Simulation summary

Sc5Sn in Cmmm | DFT-r2SCAN | local magnetic moment on Sn -0.06 μB
MnAuSb in F-43m | DFT-r2SCAN | local magnetic moment on Mn 3.88 μB | local magnetic moment on Au 0.04 μB | local magnetic moment on Sb -0.16 μB [observed: ordered moment = 4.2 μB (for Mn)]